C9H13ClN2O6 in P2_1 was studied in r²SCAN+rVV10, where its shortest H–Cl bond length equals 2.06 Å. cubic CaTiO3 in Pm-3m was studied in GW (G0W0 from r²SCAN), where its calculated band gap equals 3.74 eV. Experiment gives CaTiO3 (Pnma) a band gap of 3.5 eV (powder). Within DFT-r2SCAN, Fe5Al2 in R-3m is found to have a maximum ρλ over the transport axes of 9.27 ×10⁻¹⁶ Ω m² and a current spin polarisation P of 77 %. layered LiNbO2 (0001) deposited on monoclinic ZrS3 (001) was studied in r²SCAN+rVV10 with HSE06 band edges, where its VBO (film relative to the substrate) equals 1.54 eV and its CBO (film relative to the substrate) equals 1.93 eV. Within DFT-r2SCAN, Ag3IrF7 in Cm is found to have a stiffness coefficient c44 of 15.5 GPa, a stiffness coefficient c55 of 16.1 GPa, a stiffness coefficient c66 of 13.4 GPa, a stiffness coefficient c15 of 3.5 GPa, a stiffness coefficient c25 of -4.1 GPa and a stiffness coefficient c35 of -2.6 GPa. Within DFT-r2SCAN, HfIr in Cmcm is found to have a real part of the dielectric function at 633 nm of 5.4 and an absorptive part ε2 of the complex permittivity for 633 nm light of 23. Ti2CdC in P63/mmc was studied in DFT-PBEsol, where its mean atomic volume equals 14.5 A^3/atom. Cu3PSe4 in I-42m was studied in r²SCAN with spin–orbit coupling (remark: The undoped crystal's own electrons and holes change the coefficient by 10 μV/K or more up to 10¹⁸ per cm³ at 300 K, up to 10¹⁹ at 600 K and up to 10²⁰ at 900 K, and the second set's often at heavier doping and lower temperature too. Those values, of which some even have their sign reversed, hang on the gap, and on giving electrons and holes the same relaxation time. r2SCAN usually makes a gap too narrow. HSE06 gives these bands a gap of 0.89 eV), where its intrinsic Seebeck coefficient at 300 K with DOS scattering equals -269 uV/K, its intrinsic Seebeck coefficient at 600 K with DOS scattering equals -187 uV/K and its intrinsic Seebeck coefficient at 900 K with DOS scattering equals -134 uV/K. FrSn2Cl5 in I4/mcm was studied in r²SCAN+rVV10, where its average volume of francium atoms by Bader partitioning equals 40.9 Å³, its average volume of tin atoms by Bader partitioning equals 22.4 Å³ and its average volume of chlorine atoms by Bader partitioning equals 31.3 Å³. ZnMnGa4S8 in C2 (at 600 K) was studied in DFT-r2SCAN, where its a-axis κph within one 100 nm crystallite equals 2.6 W/(m K), its phonon thermal conductivity in the b direction inside one 100 nm grain equals 3.7 W/(m K) and its single-grain lattice thermal conductivity κl (c axis, 100 nm grain) equals 2.4 W/(m K). BaAl2P2 in P2_1/c (at 600 K) was studied in DFT-r2SCAN, where its median phonon MFP for thermal transport equals 44 nm, its median group velocity of heat-carrying phonons equals 2.6 km/s and its median phonon lifetime (heat-carrying modes) equals 12 ps. Zn2Be3Te5 in I-4m2 was studied in PET-OMAD-S+D3(BJ) (machine-learned potential), where its lowest zone-centre optic mode frequency (negative when imaginary) equals 49.28 cm^-1. Within r²SCAN with HSE06 band edges, Cl on O's site in SrCu2O4 in I41/a is found to have a zero-phonon line energy E_ZPL for capture of a hole by the defect with charge 0 of 1.65 eV, an E_rel (h⁺ capture at q = 0) of 0.15 eV, a ⟨ħω⟩ (h⁺ capture, initial q = 0) of 51 meV, a lower bound on the HR factor for hole capture at charge 0 of 2.9, a crossing-point barrier for nonradiative multiphonon hole capture by the center in charge state 0 of 3.85 eV and a PL peak position for radiative hole capture by the 0 charge state of 1.51 eV. Within DFT-r2SCAN, zircon-type GdVO4 (+1.5% biaxial strain in the (100) plane) is found to have a mean atomic volume of 14.1 A^3/atom. Experiment gives unstrained GdVO4 (I41/amd) a volume of 13.86 Å³/atom (293 K, diffraction). Within Meep, on r²SCAN, cubic perovskite BaMoO3 in Pm-3m is found to have a photomask dense-line image contrast of 100 % and a mask's best-focus shift between two pitches of 15.8 nm. Within DFT-r2SCAN, Hf8Ti2FeSb5 in I422 is found to have a density of electronic states at εF of 0.66 per eV per atom. Within DFT (LDA), tetradymite (Bi2Te2S) (-3% uniaxial strain along [11-20]) is found to have a lowest zone-centre optic mode frequency (negative when imaginary) of 43.30 cm^-1. Ni8Co3Sn(PO4)8 in P1 was studied in r²SCAN+U (remark: the magnetic order is undecided), where its largest local moment equals 2.63 μ_B, its magnetisation μ0M equals 0.10 T and its min(E_non-FM) − EFM equals -4 meV per magnetic atom. Within r²SCAN with spin–orbit coupling, electrons in NaSmS2 in R-3m is found to have a thermoelectric power (TEP) at 300 K with doping of 1e+18 per cubic centimetre of -531 uV/K, a thermoelectric power (TEP) at 300 K with doping of 1e+19 per cubic centimetre of -335 uV/K, a thermoelectric power (TEP) at 300 K with doping of 1e+20 per cubic centimetre of -153 uV/K and a thermoelectric power (TEP) at 300 K with doping of 1e+21 per cubic centimetre of -42 uV/K. Se vacancy in YSbSe3 in P21/m (site 2e at 0.42 0.25 0.34) was studied in r²SCAN+rVV10 with HSE06 band edges (remark: further charges may be stable), where its 0–0 transition energy for electron capture starting from charge state +1 equals 0.80 eV, its structural relaxation energy after a defect of charge +1 captures an electron equals 0.43 eV, its mean phonon energy of the q → q − 1 electron-capture transition with q = +1 equals 12 meV, its lower bound on the Huang–Rhys factor S for electron capture in charge state +1 equals 36.0, its classical nonradiative multiphonon (NMP) barrier for electron capture in charge state +1 equals 0.08 eV and its emission maximum assuming radiative electron capture by a center of charge +1 equals 0.38 eV. Ba6CuAg2 in P21/c was studied in DFT-r2SCAN, where its calculated band gap equals 0.00 eV. Within DFT-r2SCAN, Rb2ThF6 in P-62m is found to have an average electron effective mass of 2.60 mₑ. TaCuSn2 in P4/nmm was studied in DFT-r2SCAN, where its stiffness coefficient c11 equals 191 GPa, its stiffness coefficient c12 equals 109 GPa, its stiffness coefficient c13 equals 91.1 GPa, its stiffness coefficient c33 equals 174 GPa and its stiffness coefficient c66 equals 79.4 GPa. W8Cr in I4/mmm was studied in DFT-r2SCAN, where its 400–700 nm absorption cross section per volume of a sphere in water in the small-particle limit equals 10 μm²/μm³ and its 700–1350 nm absorption cross section per volume of a sphere in water in the small-particle limit equals 5.0 μm²/μm³.